{"formula": "RbSrCl3", "sg": "Pnma, No. 62", "xc": "r2SCAN+rVV10 shifted to the HSE06 gap", "static index of refraction (electronic only)": 1.60, "high-frequency dielectric constant ε∞": 2.56, "refractive index n (λ = 589 nm)": 1.62, "static electronic birefringence": 0.003, "birefringence Δn at 589 nm": 0.003, "Abbe number (νd)": 49}
{"formula": "CsCl-type iron monosilicide", "expt.": "FeSi (P213): band gap = 0.06 eV (electrical transport)", "xc": "MS2", "calculated band gap [eV]": 0.00}
{"formula": "V4MoWMnFe", "sg": "Pm, No. 6", "case": "2 + 2 superlattice", "xc": "GGA-PBEsol", "remark": "doubtful: the k-mesh, or the interpolation on it, may be too coarse", "largest atomic spin magnetic moment [Bohr magnetons]": 0.147}
{"formula": "thallium magnesium trifluoride fluoroperovskite", "xc": "r2SCAN+U, scaled to measurement", "Mn²⁺ luminescence energy from r2SCAN+U [eV]": 2.17}
{"formula": "BaZnGe", "sg": "P6_3/mmc, No. 194", "case": "conduction-band electrons", "xc": "r2SCAN + spin-orbit coupling", "remark": "The undoped crystal's own electrons and holes change the coefficient by 10 μV/K or more up to 10²¹ per cm³ at 300 K, up to 10²¹ at 600 K and up to 10²¹ at 900 K, and the second set's often at heavier doping and lower temperature too. Those values hang on the overlap, and on giving electrons and holes the same relaxation time. r2SCAN can close a real gap. HSE06 gives these bands no gap", "absolute Seebeck coefficient S(T = 900 K) at doping level N = 1e+18 cm⁻³ [μV K⁻¹]": -1, "absolute Seebeck coefficient S(T = 900 K) at doping level N = 1e+20 cm⁻³ [μV K⁻¹]": -3, "absolute Seebeck coefficient S(T = 900 K) at doping level N = 1e+21 cm⁻³ [μV K⁻¹]": -18}
{"formula": "Cr3AsN", "sg": "I4/mcm, No. 140", "xc": "r²SCAN", "3d orbital population per Cr atom (occupied states)": 4.9, "mean energy of the filled chromium 3d states measured from the Fermi level [eV]": -2.19, "4s orbital population per As atom (occupied states)": 1.5, "mean energy of the filled arsenic 4s states measured from the Fermi level [eV]": -12.33, "4p orbital population per As atom (occupied states)": 3.7, "mean energy of the filled arsenic 4p states measured from the Fermi level [eV]": -4.54}
{"formula": "hexagonal Ga2S3", "sg": "P61", "case": "Mg on Ga's site, site 6a at 0.01 0.33 0, in the growth that favours it most", "xc": "r2SCAN with HSE06 band edges", "formation energy E_f of the defect with charge +1 for a Fermi level at the top of the valence band [eV]": 0.72, "formation energy E_f of the defect with charge 0 for a Fermi level at the top of the valence band [eV]": 1.03, "formation energy E_f of the defect with charge -1 for a Fermi level at the top of the valence band [eV]": 1.87}
{"formula": "HgZn3STe3", "sg": "P3m1, No. 156", "case": "neutral Hg-on-S antisite, 32-atom cell, from the pure elements", "xc": "GGA-PBEsol", "E_form [eV]": 2.74}
{"formula": "Cd2Mn3O8", "sg": "C2/m, No. 12", "xc": "r2SCAN+U", "effective mass of electrons [m₀]": 1.60}
{"formula": "Y2TaPt3Si4", "sg": "P-4m2, No. 115", "xc": "r²SCAN", "N(EF) [per eV per atom]": 0.39}
{"formula": "V2NiRh5", "sg": "I4/mmm, No. 139", "xc": "r²SCAN", "shear modulus [GPa]": 152, "Young modulus [GPa]": 383, "Poisson's ratio (μ)": 0.26, "mass density [g cm⁻³]": 10.7, "bulk modulus [GPa]": 266, "universal anisotropy index A^U": 0.43}
{"formula": "LaPtCuGa2", "sg": "P4/nmm, No. 129", "xc": "r²SCAN", "optical reflectivity R at 450 nm [%]": 49, "optical reflectivity R at 550 nm [%]": 57, "optical reflectivity R at 633 nm [%]": 64, "optical reflectivity R at 650 nm [%]": 64}